La3PdIn5 intermetallic [#189]; r²SCAN; plasma frequency 2.11 eV; rms Fermi velocity 3.36 ×10⁵ m/s; resistivity times mean free path 40.4 ×10⁻¹⁶ Ω m²; lowest plasma frequency 2.04 eV; highest plasma frequency 2.15 eV; resistivity times mean free path along best axis 37.6 ×10⁻¹⁶ Ω m²
gold chloride (AuCl) [#141], substitutional Se impurity at the Cl site; r2SCAN+rVV10 with HSE06 band edges; zero phonon line (hole capture at charge -1) 1.12 eV; relaxation energy (hole capture at charge -1) 0.14 eV; mean phonon energy (hole capture at charge -1) 17 meV; emission peak if radiative (hole capture at charge -1) 0.98 eV
indium arsenide (InAs), As interstitial, in the growth that favours it most; r2SCAN+rVV10 with HSE06 band edges; formation energy with Fermi level at valence band top (charge +1) 2.31 eV; formation energy with Fermi level at valence band top (charge 0) 2.74 eV; formation energy with Fermi level at valence band top (charge -1) 3.61 eV
IrGe [Pnma]; r²SCAN; formation energy -0.3 eV/atom [measured: formation enthalpy -66.2 kJ/mol, or -0.343 eV per atom (by direct synthesis calorimetry)]
gallium chromium vanadium selenide (GaCrV3Se8) [#160]; r²SCAN (remark: may be too low, without LO-TO splitting); highest phonon frequency 334 cm-1
ScCu2Ga3 [P6/mmm]; PET-OMat-S (machine-learned potential); formation energy -0.2 eV/atom
sodium barium palladium hydride (NaBaPdH3) [#194], (10-10) facet, top layer BaPdH, then 2 H; r²SCAN; surface energy 0.6 J/m2
Zn2SnGeAs4 [#82], (101) facet, top layer half a plane of Zn, then As, from the bulk band edges; r²SCAN; surface ionization energy 5.0 eV